Computed values

Crystal; Space group; Case; Functional; Result; measured
molybdenum(III) fluoride; R3̄c, #167; double counting: following, kelvin: 600; PBEsol+DMFT at 600 K, paramagnetic; "paramagnet's gap by DMFT 3.5 eV; paramagnet's largest lasting local moment along one axis by DMFT 2.9 μB; largest instantaneous local moment along one axis by DMFT 2.97 μB"; -
CsSnIBr₂; P4/mbm, #127; -; r2SCAN+rVV10; volume 40.0 Å³/atom; -
CuZn(OH)4; Pm; -; r2SCAN+rVV10; energy of formation -1.09 eV/atom; -
S–Sn in Si (thickness 3 µm, doping 1.2E15 cm-3); -; -; VASP (PBE, one k-point); "first level above the valence edge 0.358 eV; last level's depth under the conduction edge 0.454 eV"; -
Sm₂MgGa₂; P4/mbm, #127; -; DFT-PBE; energy of formation -0.53 eV/atom; -
Y₂ZnGe; Amm2, #38; -; DFT-r2SCAN; net moment 0.20 μB/atom; -
Pb₂CdF₆; Immm, #71; -; DFT-r2SCAN; "density 7.49 g/cm³; energy above competing phases 13 meV/atom; cohesive energy 3.85 eV/atom"; -
Ba₂RhTaO₆; P4/mmm, #123; (102) face; DFT-r2SCAN; surface energy 1.32 J/m2; -
YBr3; R-3; -; r2SCAN+rVV10; net moment 0.00 μB/atom; -
half-Heusler LiCdN; F4̄3m, #216; -; DFT-PBEsol; bulk modulus 98 GPa; -
Ba6Fe3Ge5Po5; R-3m; -; DFT-r2SCAN; energy of formation -1.07 eV/atom; -
platinous sulfide; P4₂/mmc, #131; -; DFT-r2SCAN; volume 18.7 Å³/atom; volume = 18.36 Å³/atom (diffraction)